Ge3Pu in Pm-3m, #221
functional: r2SCAN
energy of formation: -0.39 eV per atom

Ni6Zn5Al in P2/m
functional: r2SCAN
elastic constant (C44): 96.7 GPa
elastic constant (C55): 42.3 GPa
elastic constant (C66): 106 GPa
elastic constant (C15): -30.9 GPa
elastic constant (C25): 29.0 GPa
elastic constant (C35): -1.3 GPa

AsBa4BiO in I4mm, #107
functional: r2SCAN
powder d: 20.9 pm/V
largest d with pump and harmonic polarised alike: 43.8 pm/V
Miller ratio: 0.057 pm/V

DyErN4Sm2 in P2/m, #10
functional: r2SCAN shifted to the HSE06 gap
remark: 4f levels left out
calculated onset above band gap: 0.24 eV
onset of direct absorption at 10 per μm: 1.10 eV
direct absorption at 589 nm: 22 per μm
efficiency of an ideal solar cell 0.5 μm thick by direct absorption: 20.9 %

CuNiPd2Ti2Zn2 in P-4m2, #115
functional: HSE06
volume: 13.9 Å³ per atom

Mn8N in I4/mmm, #139
functional: r2SCAN+SOC
magnetic anisotropy constant: -0.091 MJ/m³

PdSn3 in Cmcm, #63
functional: r2SCAN
reflectance (450 nm): 71 %
reflectance (550 nm): 72 %
reflectance (633 nm): 73 %
reflectance (650 nm): 73 %

AlCoIrTi in F-43m, #216, constrained to the HfIrCoAl lattice
functional: PBEsol
remark: without LO-TO splitting
top optical phonon: 275 cm⁻¹

In2Rh4ScZn in P4/mmm, #123
functional: r2SCAN
field gradient Vzz (Sc): -0.13 ×10²¹ V/m²
field gradient's asymmetry (Sc): 0.00
quadrupole coupling size (Sc): 0.675 MHz
highest NQR line (Sc): 0.145 MHz
field gradient Vzz (Rh): -2.02 ×10²¹ V/m²
field gradient's asymmetry (Rh): 0.26

Ag2GaInSe2Te2 in C2, #5, point defect V_Te, under the most favorable growth conditions for the defect
functional: r2SCAN+rVV10 with HSE06 band edges
remark: further charges may be stable
formation energy with Fermi level at valence band top (charge +2): 1.35 eV
formation energy with Fermi level at valence band top (charge +1): 2.15 eV
formation energy with Fermi level at valence band top (charge 0): 1.89 eV

BP2Rb3(1 1 -1) surface in C2/c, #15, Rb termination above P, from the bulk band edges
functional: r2SCAN+rVV10
surface electron affinity: 0.93 eV

ordered In0.4Al0.6P in I-4m2, #119
functional: PBE0
remark: without LO-TO splitting
top optical phonon: 459 cm⁻¹

V2Co9Ni in P4/mmm
functional: r2SCAN
quadrupole coupling size (Ni): 0.259 MHz
highest NQR line (Ni): 0.129 MHz

bilayer with WSeTe on top of MoSSe
functional: r2SCAN+rVV10 with HSE06 band edges
electron barrier from the lower sheet into the upper: 0.421 eV

As2BaCoMn in I-4m2, #119
functional: r2SCAN
mean Bader basin volume (Ba): 26.8 Å³
mean Bader basin volume (Mn): 13.1 Å³
mean Bader basin volume (Co): 14.3 Å³
mean Bader basin volume (As): 27.8 Å³

Ca3Pt2Zn9 in Immm, #71
functional: r2SCAN
states at Fermi level with spin-orbit coupling: 0.38 per eV per atom
cohesive energy with spin-orbit coupling: 2.58 eV/atom

Al4O3Te3 in Cm, #8
functional: HSE06
energy of formation: -1.61 eV per atom

C15 Co2Zr in Fd-3m, #227, elements: metals
functional: r2SCAN
energy of the cheapest swap of two unlike atoms: 1.51 eV

HfZn2/3C-SiC (110) contact
functional: r2SCAN with HSE06 band edges
remark: this method failed its lab check
electron barrier: 0.85 eV
hole barrier: 1.38 eV

Ga5Zn2 in C2/c, #15
functional: r2SCAN
absorption of a small sphere in water (400 to 700 nm): 4.6 μm²/μm³
absorption of a small sphere in water (700 to 1350 nm): 1.3 μm²/μm³

BaCoSb2 in Cmcm, #63
functional: r2SCAN+SOC
orbital moments (spins along [−0.03 0.04 1], Co): 0.118 μB

Bi2Pb3S6 in Cmcm, #63
functional: vdW-DF-cx
volume: 25.5 Å³ per atom
measured: volume 25.89 Å³/atom (diffraction)

Mg2CdZnS4 in Cm
functional: r2SCAN
energy of formation: -1.26 eV per atom

Ge8Ni3Y4 in Pmm2, #25
functional: r2SCAN
absorption of a small sphere in water (400 to 700 nm): 14 μm²/μm³
absorption of a small sphere in water (700 to 1350 nm): 6.7 μm²/μm³